- monoclinic NdTmSiO5 in P21/c, No. 14: r2SCAN meta-GGA atomic volume 12.9 Å³ per atom
- perovskite PbRuO3 in Pnma: r2SCAN meta-GGA atomic volume 12.4 Å³ per atom
- Li3SnSb3Te7 in R3: r2SCAN+rVV10 atomic volume 28.8 Å³ per atom
- hexagonal Mn4Ni3Cu3Al2 in P-6m2, No. 187: r2SCAN meta-GGA atomic volume 12.8 Å³ per atom
- trigonal CoNi2CuAl2 in P-3m1, No. 164: r2SCAN meta-GGA atomic volume 11.4 Å³ per atom
- SbO(PO4) in C2/c: r2SCAN+rVV10 atomic volume 12.3 Å³ per atom; vs experiment: volume = 12.35 Å³/atom (diffraction)
- Ga4Sb3As in P-43m: DFT (PBE) atomic volume 28.4 Å³ per atom
- cubic MoCoAgCu in F-43m, No. 216: PET-OMat-S (machine-learned potential) atomic volume 13.8 Å³ per atom
- CaSiF6 in R-3: r2SCAN meta-GGA atomic volume 13.5 Å³ per atom
- rhombohedral Ca3Al6(BO3)8 in R32, No. 155: r2SCAN meta-GGA atomic volume 10.8 Å³ per atom
- orthorhombic PtSiS in Pbca, No. 61: r2SCAN meta-GGA atomic volume 16.6 Å³ per atom
- CsCl-type TiBe: r2SCAN meta-GGA atomic volume 12.6 Å³ per atom